andalusite (Al2SiO5): calculated and measured properties

Grüneisen parameter at 300 K
- calculated, r2SCAN, quasi-harmonic to first order: 1.14
- measured: 1.283 (andalusite, 298 K)

Lattice thermal conductivity at 300 K
- calculated, Boltzmann equation in r2SCAN+rVV10: 13.02 W/(m K)
- calculated, Boltzmann equation in the hybrid HSE06, by the Boltzmann equation in HSE06: 10.03 W/(m K)
- calculated, Boltzmann equation in r2SCAN: 11.74 W/(m K)
- calculated, r2SCAN meta-GGA: 11 W/(m K)
- measured: 7.57 W/(m K) (thermal conductivity, andalusite, 298 K, natural)
- measured: 7.58 W/(m K) (thermal conductivity, andalusite, 293 K)
- measured: 6.57 W/(m K) (thermal conductivity, polycrystal, 303 K, steady-state)

Heat capacity at 300 K
- calculated, r2SCAN, quasi-harmonic to first order, at constant pressure, with the electrons' part, if any: 124 J/(K mol Al2SiO5)
- measured: 122.8 J/(mol K) (heat capacity, andalusite, 298 K)
- measured: 122.1 J/(mol K) (heat capacity, andalusite, 296.2 K)
- measured: 122.6 J/(mol K) (heat capacity, 298.15 K, evaluated compilation)